DFT results

r²SCAN+rVV10 run on C8H8ClN3O5Ru in P-1 finished: volume = 11 Å³/atom
r2SCAN run on Cu3SbS4 in P-43m finished: volume = 19 Å³/atom [experiment: Cu3SbS4 (I-42m): volume 19.49 Å³/atom (diffraction)]
r2SCAN run on AgCuAl6 in P4/mmm finished: volume = 16 Å³/atom
HSE06 run on FeCu2Ga4 in I4/mmm (remark: doubtful: a missing or small moment may come from starting with too little spin, or none) finished: volume = 14 Å³/atom
MACE-MPA-0 (machine-learned potential) run on CdSn3Se4 in R-3m, R3m order with 25% unlike pairs finished: volume = 27 Å³/atom
r2SCAN run on NbGaSi in Cmcm finished: volume = 15 Å³/atom
r²SCAN+D3(BJ) run on GaNbO4 in Cmcm finished: volume = 12 Å³/atom [experiment: GaNbO4 (C2): volume 12.59 Å³/atom (diffraction)]
rVV10 run on TiSn2Te6 in P-31m (remark: doubtful: it relaxed to a cell whose proportions differ from the given one's by over 8%) finished: volume = 32 Å³/atom
r2SCAN run on Cu4AuZn4 in I4/mmm finished: volume = 13 Å³/atom
rVV10 run on C16H12N8Se2 in P-1, at 3 GPa finished: volume = 9 Å³/atom
PBEsol run on CaMg2P2 in P-3m1 finished: volume = 21 Å³/atom
r2SCAN run on Ti6In2P in P-62m finished: volume = 18 Å³/atom
r2SCAN run on La8CoRuRh2 in P2/m finished: volume = 32 Å³/atom
r2SCAN run on La2MnPd3As4 in P-4m2 finished: volume = 20 Å³/atom
HSE06 run on NaZnAs in P4/nmm finished: volume = 21 Å³/atom
r2SCAN run on V2MoGe6 in C222 finished: volume = 15 Å³/atom
N12 run on YTi2InC in P4/mmm finished: volume = 17 Å³/atom
r2SCAN run on Cs2KAlH6 in Fm-3m finished: volume = 17 Å³/atom
r2SCAN run on BeZn3S3Se in Cm finished: volume = 19 Å³/atom
r2SCAN run on Sr2MgAu4Ga3 in P-4m2 finished: volume = 22 Å³/atom
rev-vdW-DF2 run on Sn6Se11S in Cm finished: volume = 26 Å³/atom
r²SCAN+U run on Sr16Mn7RhMo8O48 in P1 finished: volume = 13 Å³/atom
r²SCAN+U run on CsMgTiF6 in Imma finished: volume = 16 Å³/atom
r2SCAN run on PrGd7Mo12O48 in Cm finished: volume = 18 Å³/atom